Calculated properties

Ga3Al2P2As3 [C2] was studied in DD-PBE0, where its calculated widest band gap in the vicinity of the Fermi level equals 2.014 eV and its calculated occupied-unoccupied gap equals 2.014 eV.

Within HSE06, a neutral O monovacancy (V_O) (next to 2 Ge and 1 Mg) in Mg4Sn3Ge3O16 [P3m1] (26-site supercell) is found to have a calculated widest band gap in the vicinity of the Fermi level of 2.761 eV and a calculated occupied-unoccupied gap of 2.761 eV.

A neutral Te monovacancy (V_Te) (site 2 of 4) in RbSc5Te8 [C2/m] (28-site supercell) was studied in SCAN+rVV10 (remark: doubtful: the moment doesn't fit the electron count, so bands are partly filled on this k-mesh), where its calculated widest band gap in the vicinity of the Fermi level equals 0.522 eV and its calculated occupied-unoccupied gap equals 0.000 eV.

Within r²SCANh, a Pb dopant on a Sn site (Pb_Sn) in SnSb2Te4 [R-3m] (1 in every 4 substituted) is found to have a calculated widest band gap in the vicinity of the Fermi level of 0.699 eV and a calculated occupied-unoccupied gap of 0.699 eV.

When undoped ZnS (sphalerite, F-43m) is measured, the band gap is 3.6 eV (at Γ). Within r2SCAN, a Re dopant on a Zn site (Re_Zn) in zinc-blende ZnS (doped with 6.25% rhenium) is found to have a calculated widest band gap in the vicinity of the Fermi level of 1.516 eV and a calculated occupied-unoccupied gap of 0.000 eV.

Within HSE06, InGa3P2Sb2 [P-4m2] is found to have a calculated widest band gap in the vicinity of the Fermi level of 0.779 eV and a calculated occupied-unoccupied gap of 0.779 eV.

Within TASK, a neutral C monovacancy (V_C) in YAlCO [P63mc] (32-site supercell) is found to have a calculated widest band gap in the vicinity of the Fermi level of 1.001 eV and a calculated occupied-unoccupied gap of 0.000 eV.

Ba substituting for Ca in CaMgSc4O8 [R3m] (1 in 4) was studied in HSE06+SOC, where its calculated widest band gap in the vicinity of the Fermi level equals 5.181 eV and its calculated occupied-unoccupied gap equals 5.181 eV.

A neutral In monovacancy (V_In) (site 1 of 3) in In3Ga2N5 [R3m] (30-site supercell) was studied in HSE06 (remark: doubtful), where its calculated widest band gap in the vicinity of the Fermi level equals 0.643 eV.

In the lab, undoped MgBi2O6 (P42/mnm) shows a band gap of 1.8 eV (powder, optical band gap). A Sb dopant on a Bi site (Sb_Bi) in trirutile MgBi2O6 (1 in every 8 substituted) was studied in HISS+SOC, where its calculated widest band gap in the vicinity of the Fermi level equals 2.540 eV and its calculated occupied-unoccupied gap equals 2.540 eV.

A N dopant on an O site (N_O) in CrGaB2O6 [R-3] (1 in every 24 substituted) was studied in r2SCAN, where its calculated widest band gap in the vicinity of the Fermi level equals 1.467 eV and its calculated occupied-unoccupied gap equals 1.467 eV.

HgZnTe2 [I-42d] was studied in mBJ, where its calculated widest band gap in the vicinity of the Fermi level equals 1.068 eV and its calculated occupied-unoccupied gap equals 1.068 eV.

MnPd2O6 [P-31m] was studied in PBEsol+SOC, where its calculated widest band gap in the vicinity of the Fermi level equals 0.677 eV and its calculated occupied-unoccupied gap equals 0.677 eV.

Within M05, neutral H in an interstitial position (H_i) in NaLi2AcP2 [P-3m1] (54-site supercell) is found to have a calculated widest band gap in the vicinity of the Fermi level of 1.202 eV and a largest on-site spin moment of 0.215 μ_B.

Experimentally, undoped Cu2HgSnSe4 (stannite, I-42m) has a band gap of 0.17 eV (300 K, direct). Within TASK, a Zr dopant on a Cu site (Zr_Cu) in stannite Cu2HgSnSe4 [I-42m] (doped with 25% zirconium) is found to have a calculated widest band gap in the vicinity of the Fermi level of 0.728 eV and a calculated occupied-unoccupied gap of 0.000 eV.

A neutral O monovacancy (V_O) (site 4 of 4) in YScGe2O7 [C2] (33-site supercell) was studied in HSE06, where its calculated widest band gap in the vicinity of the Fermi level equals 4.530 eV and its calculated occupied-unoccupied gap equals 4.530 eV.

Within HSE06, a neutral Cl monovacancy (V_Cl) (site 1 of 3) in HMnCl3 [P-1] (30-site supercell) (remark: not the ground state) is found to have a calculated widest band gap in the vicinity of the Fermi level of 2.906 eV, a calculated occupied-unoccupied gap of 2.906 eV, a cell spin magnetic moment of 29 μ_B and a largest on-site spin moment of 4.587 μ_B.

An Ir dopant on a Si site (Ir_Si) in Si2CN4 [Aea2] (doped with 25% iridium) was studied in LAK, where its calculated widest band gap in the vicinity of the Fermi level equals 1.771 eV and its calculated occupied-unoccupied gap equals 0.573 eV.

A Se dopant on a Te site (Se_Te) (site 3 of 4) in Mg3Cd3S2Te4 [P1] (1 in every 12 substituted) was studied in HSE06, where its calculated widest band gap in the vicinity of the Fermi level equals 2.007 eV and its calculated occupied-unoccupied gap equals 2.007 eV.

When GeS0.25Se0.75 (alloy, Pnma) is measured, the band gap is 1.27 eV (nanostructure, diffuse reflectance). Within DD-r²SCANH, a neutral S-on-Se antisite (site 2 of 3) in Ge4SSe3 [P21/m] (32-atom cell) is found to have a calculated widest band gap in the vicinity of the Fermi level of 1.503 eV and a calculated occupied-unoccupied gap of 1.503 eV.

Within PBEsol0, a P dopant on a Cu site (P_Cu) in delafossite LaCuO2 (1 in every 8 substituted) is found to have a calculated widest band gap in the vicinity of the Fermi level of 2.800 eV and a calculated occupied-unoccupied gap of 2.800 eV.

Within LDA, a neutral S-on-Ge antisite defect (S_Ge) in GeSH2 [Cm] (36-site supercell) is found to have a calculated widest band gap in the vicinity of the Fermi level of 0.746 eV and a calculated occupied-unoccupied gap of 0.067 eV.

Mn substituting for Ti in tetragonal PbTiO3 [P4mm] (1 in 8) was studied in HSE06, where its calculated widest band gap in the vicinity of the Fermi level equals 2.130 eV, its calculated occupied-unoccupied gap equals 2.130 eV, its cell spin magnetic moment equals 3 μ_B and its largest on-site spin moment equals 2.878 μ_B.

A Ti dopant on a Sc site (Ti_Sc) (5-fold site) in Sc3AlO6 [C2/m] (1 in every 12 substituted) was studied in HISS, where its calculated widest band gap in the vicinity of the Fermi level equals 4.384 eV, its calculated occupied-unoccupied gap equals 4.384 eV, its cell spin magnetic moment equals 1 μ_B and its largest on-site spin moment equals 0.740 μ_B.

Sn2Se3 (tin sesquiselenide) [Cc] was studied in M05-2X, where its calculated widest band gap in the vicinity of the Fermi level equals 3.601 eV and its calculated occupied-unoccupied gap equals 3.601 eV.

alpha-sodium monouranate was studied in AM05+U, where its calculated widest band gap in the vicinity of the Fermi level equals 3.001 eV and its calculated occupied-unoccupied gap equals 3.001 eV.

Ge substituting for Sb in Na2AuSb [Cmcm] (25% Ge) was studied in HSE06, where its calculated widest band gap in the vicinity of the Fermi level equals 0.209 eV and its calculated occupied-unoccupied gap equals 0.000 eV.

Measurements on undoped GaP (F-43m) find a band gap of 2.24 eV (300 K). Within r2SCAN, Ag substituting for Ga in zinc-blende GaP [F-43m] (1 in 27) (remark: doubtful: the moment doesn't fit the electron count, so bands are partly filled on this k-mesh) is found to have a calculated widest band gap in the vicinity of the Fermi level of 1.413 eV and a calculated occupied-unoccupied gap of 0.000 eV.

Ga6AlCN6 [C2] (small pair separation) was studied in HSE06, where its calculated widest band gap in the vicinity of the Fermi level equals 1.565 eV and its calculated occupied-unoccupied gap equals 0.000 eV.

An I dopant on a Se site (I_Se) (next to 3 Cr and 1 Mn) in Mn2Cr3AlSe8 [R-3m] (1 in every 16 substituted) was studied in vdW-DF-cx (remark: doubtful: the moment doesn't fit the electron count, so bands are partly filled on this k-mesh), where its calculated widest band gap in the vicinity of the Fermi level equals 0.369 eV and its calculated occupied-unoccupied gap equals 0.000 eV.

Experiment gives MgSe (zinc blende, F-43m) a band gap of 4.05 eV (300 K). Within LAK, NiAs-type magnesium selenide is found to have a calculated widest band gap in the vicinity of the Fermi level of 3.246 eV and a calculated occupied-unoccupied gap of 3.246 eV.

A neutral Ge monovacancy (V_Ge) in HfGeSiN4 [I212121] (28-site supercell) was studied in HSE06 (remark: doubtful: the cell, or its vacuum, may be too small for this result), where its calculated widest band gap in the vicinity of the Fermi level equals 2.363 eV, its calculated occupied-unoccupied gap equals 1.008 eV, its cell spin magnetic moment equals 2 μ_B and its largest on-site spin moment equals 0.540 μ_B.